Simulation summary

[r²SCAN+U] (001) Cd2Mn3O8 surface [C2/m], outermost layer Cd, subsurface 2 O, from the bulk band edges: surface ionisation energy = 5.92 eV
[r²SCAN with HSE06 band edges] NaYRuH6 [F-43m], Zr_{Y} center: ZPL (h⁺ capture at q = 0) = 3.61 eV, relaxation energy for hole capture in charge state 0 = 0.34 eV, average phonon energy for hole capture in charge state 0 = 88 meV, Huang–Rhys factor (lower bound) for hole capture in the 0 charge state = 3.8, classical hole capture barrier (q = 0) = 7.96 eV, peak photon energy emitted if hole capture by the 0 charge state is radiative = 3.28 eV
[HSE06] Ba3Lu4O9 [R3]: computed E_g = 5.07 eV [lab value: band gap = 5.64 eV (powder, diffuse reflectance)]
[r2SCAN] ScTi5Co6 [Immm]: average QTAIM atomic volume of Sc = 9.9 Å^3, average QTAIM atomic volume of Ti = 10.1 Å^3, average QTAIM atomic volume of Co = 17.3 Å^3
[r2SCAN] (001) MnCo4Ge6 surface [I-42m], outermost layer 2 Ge, subsurface 2 Co: WF = 5.08 eV
[r2SCAN] Y2O2(SeO4) [I41/acd]: average volume per atom = 12.6 Å³/atom
[r2SCAN] MnCoGe2 [Pmn21] (remark: the magnetic order is undecided): highest magnetic moment on any atom = 3.84 Bohr magnetons, net magnetization = 0.76 T, absolute DOS spin polarization at E_F = 55 %, energy of the lowest non-ferromagnetic order relative to the ferromagnetic state = 0.0 meV per magnetic atom
[r2SCAN] Ba5SrGa4 [C2/m]: worst-axis resistivity scaling figure of merit ρ_0 × λ = 133 ×10⁻¹⁶ Ω m², degree of transport spin polarisation = 13 %
[r²SCAN+rVV10] cubic potassium chlorostannate [Fm-3m]: centroid of the occupied Cl 3p PDOS (E_VBM = 0) = -1.36 eV
[r2SCAN] RuCo4Al5 [Cmmm], -1.6% biaxial strain in the (001) plane: first-shell Ru bond distance (max.) = 2.502 angstrom, relative change in the (001) interplanar spacing = 1.153 %
[r2SCAN] R-diniobium pentoxide, -1% strain applied along the [010] axis: wavenumber of the lowest-lying optical phonon at the Brillouin zone centre (negative if imaginary) = 123.8 cm-1, mean electronic dielectric constant ε_∞ = 4.702, directionally averaged long-wavelength refractive index = 2.168 [lab value: unstrained Nb2O5 (B, C2/c): refractive index = 2.64 (at 632.8 nm)]
[r²SCAN+rVV10] Na2InAlTe4 [I-4]: mass density = 4.14 g/cm^3, energy relative to the most stable decomposition products = 13 meV/atom, cohesive energy per atom = 3.08 eV atom⁻¹